DFT results

When MnAuO₃ (No. 11) is calculated with HSE06, the calculated smallest direct gap is 2.89 eV and the calculated E_g (with SOC) is 2.76 eV. We ran HSE06 on C₁₄H₁₄Zr (No. 9) and found that its calculated smallest direct gap is 4.31 eV and its calculated E_g (with SOC) is 4.30 eV. We ran r²SCAN+rVV10 on Rb₃NaU₃Te₈ (No. 166) and found that its calculated smallest direct gap is 0.58 eV and its calculated E_g (with SOC) is 0.49 eV. When Sc₂PoS₂ (No. 71) is calculated with HSE06, the calculated smallest direct gap is 1.60 eV, the calculated E_g (with SOC) is 0.71 eV and the calculated smallest direct gap including spin–orbit coupling (SOC) is 1.29 eV. We ran r²SCAN+rVV10 on ZnGa2Cl6 (C2/c) and found that its calculated smallest direct gap is 3.92 eV. We ran HSEsol on CdAsP (I212121) and found that its calculated smallest direct gap is 1.75 eV, its calculated E_g (with SOC) is 1.18 eV, its density is 5.26 g/cc and its energy relative to competing phases is 30 meV atom⁻¹. When La₂MnSnSe₅ (No. 36) is calculated with HSE06, the calculated smallest direct gap is 1.02 eV and the calculated E_g (with SOC) is 0.94 eV. When C₆H₄N₂O₄ (No. 14) is calculated with r²SCAN+rVV10, the calculated smallest direct gap is 2.69 eV. We ran HSE06 on Rb₃AgNp₂O₉ (No. 164) and found that its calculated smallest direct gap is 2.17 eV, its calculated E_g (with SOC) is 1.69 eV and its calculated smallest direct gap including spin–orbit coupling (SOC) is 1.69 eV. When rock-salt CaSe (No. 225) is calculated with HSE06+D3, the calculated smallest direct gap is 3.95 eV, the calculated E_g (with SOC) is 2.71 eV, the density is 3.98 g/cc and the energy relative to competing phases is -397 meV atom⁻¹. Measurements on it find a smallest direct gap of 4.9 eV (NaCl structure, 2 K, at X), a band gap of 3.85 eV (NaCl type, single crystal, 2 K, indirect, X conduction band to Gamma valence band) and a density of 3.82 g/cm³. When tetragonal YPO₄ is calculated with HSE06+D3, the calculated smallest direct gap is 8.18 eV. When it is measured, the optical gap is 8.55 eV (powder, 7 K, exciton peak in VUV luminescence excitation spectrum). When C₁₁H₁₂O₅S (No. 2) is calculated with HSE06, the calculated smallest direct gap is 4.11 eV and the calculated E_g (with SOC) is 4.11 eV.